DFT results

CsYTiSe4 (space group P21/m) by DFT-HSE06 → computed energy band gap 2.53 eV
MgV36Rh17C18 (space group P-6m2) by DFT-r2SCAN → mean atomic volume 11.4 Å³ per atom
BaMgBi2 (space group I4/mmm) by r2SCAN+rVV10 → mean atomic volume 34.0 Å³ per atom
alpha-PbO2-type SnO2 by DFT-r2SCAN → bulk modulus B0 200 GPa; vs experiment: bulk modulus 199 GPa (powder, X-ray diffraction in a diamond anvil cell)
ScIrPt2 (space group P4/mmm) by DFT-r2SCAN → 3d orbital population per Sc atom (occupied states) 1.9, DOS-weighted average of E − EF over occupied Sc 3d states -2.96 eV, 5d orbital population per Ir atom (occupied states) 8.0, DOS-weighted average of E − EF over occupied Ir 5d states -2.61 eV, 5d orbital population per Pt atom (occupied states) 8.9, DOS-weighted average of E − EF over occupied Pt 5d states -3.73 eV
Cs3(NH3)4H3 (space group I-43d) by DFT-r2SCAN → dNN(N–H) 1.03 Å, nearest-neighbour spacing d(H–H) 1.96 Å, dNN(Cs–H) 3.09 Å
AgCd2InSe4 (space group I-42m), Vac_Ag center, under the most favorable growth conditions for the defect by r2SCAN+rVV10 with HSE06 band edges → defect formation energy at the valence band maximum (q = +1) 1.40 eV, defect formation energy at the valence band maximum (q = 0) 1.06 eV, defect formation energy at the valence band maximum (q = -1) 1.13 eV
A15 Nb3Ge by HSE06+D3 → Debye temperature 386 K; vs experiment: Debye temperature 302 K (calorimetric, low-temperature specific heat)
La2Ni3AlGe4 (space group P-4m2) by DFT-r2SCAN → real relative permittivity (n² − k²) at 633 nm 2.8, Im(ε) at 633 nm 15
double perovskite Ba2CaTeO6, mobile holes (h⁺) by r2SCAN+SOC → thermopower at 300 K for a doping level of 1e+18 cm⁻³ 758 μV K⁻¹, thermopower at 300 K for a doping level of 1e+19 cm⁻³ 559 μV K⁻¹, thermopower at 300 K for a doping level of 1e+20 cm⁻³ 362 μV K⁻¹, thermopower at 300 K for a doping level of 1e+21 cm⁻³ 173 μV K⁻¹
scheelite-type HfSiO4 (space group I4_1/a) by DFT-r2SCAN → rms vibrational amplitude of hafnium along a single axis at T = 0 K 0.026 Å, rms vibrational amplitude of silicon along a single axis at T = 0 K 0.038 Å, rms vibrational amplitude of oxygen along a single axis at T = 0 K 0.049 Å
(001)-oriented Ca5Zn3 surface (space group I4/mcm), terminated by 2 Ca over CaZn2 by DFT-r2SCAN → electron work function 2.81 eV